Al3 Co2 Mg1 in P4/mmm, tetragonal
functional: DFT (r2SCAN)
local magnetic moment on Co: 0.80 μ_B

K6MnS4 in P63mc
functional: r2SCAN+rVV10
cell volume per atom: 28.8 Å³ per atom
lab value: volume 29.33 Å³/atom (diffraction)

Pt2 Sr1 Y1 Zn2 in P-3m1, trigonal
functional: DFT (r2SCAN)
CIELAB lightness L*: 81
colour parameter a*: -2
b* (CIELAB color): 12
colour coordinate C* (CIELAB): 13

Cs2 S1 Sb2 Sc2 in I4/mmm, tetragonal
functional: r2SCAN+rVV10
⟨V_Bader⟩(Cs): 41.1 Å3
⟨V_Bader⟩(Sc): 12.1 Å3
⟨V_Bader⟩(Sb): 50.5 Å3
⟨V_Bader⟩(S): 26.4 Å3

KNaPt(CN)4·3H2O in Cc, monoclinic
functional: r2SCAN+rVV10
effective mass of holes in the c direction: 0.12 m₀

VRhPdAu in P4mm
functional: DFT (r2SCAN)
Néel transition temperature: 75 K
magnon energy bandwidth: 346 meV

C8H16CuF6N4O4V in P2/c, monoclinic
functional: r2SCAN+rVV10
largest sphere-integrated spin magnetic moment: 0.78 μ_B

Bi2NiTiO6 in P21/c
functional: hybrid DFT (HSE06)
largest magnitude of the magnetisation integrated over one Ni-centred atomic sphere: 1.72 μ_B

As1 In1 S3 in Pnma, orthorhombic, H interstitial
functional: r2SCAN+rVV10 with HSE06 band edges
remark: further charges may be stable
charge-state transition level (1+/1-) referenced to the VBM: 1.54 eV
charge-state transition level (1+/1-) under the CBM: 0.12 eV

BaSrZr2As4 in P-3m1, 2 + 2 superlattice
functional: SevenNet-0 (machine-learned potential)
isotropic shear modulus μ (Hill approximation): 23.49 GPa
isotropic Young's modulus in the Voigt–Reuss–Hill (VRH) scheme: 61.97 GPa
Poisson's ratio from the Hill-averaged bulk and shear moduli: 0.319
longitudinal acoustic velocity (polycrystalline average): 3.990 km/s
transverse elastic wave velocity in the polycrystal: 2.057 km/s
elastic Debye temperature θ_D: 230.2 K

Mo3 Nb2 W6 in C2/m, monoclinic
functional: DFT (r2SCAN)
per-atom electron population of the occupied Nb(4d) states: 4.3
normalized first moment of the occupied Nb 4d projected density of states about E_F: -2.31 eV
per-atom electron population of the occupied W(5d) states: 4.9
normalized first moment of the occupied W 5d projected density of states about E_F: -2.92 eV
per-atom electron population of the occupied Mo(4d) states: 5.2
normalized first moment of the occupied Mo 4d projected density of states about E_F: -2.80 eV

Cd1 F6 Mg1 Rb2 in Fm-3m, cubic, Zn replacing Cd, 1-in-4 replacement
functional: hybrid DFT (HSE06)
ΔE_sub: -0.37 eV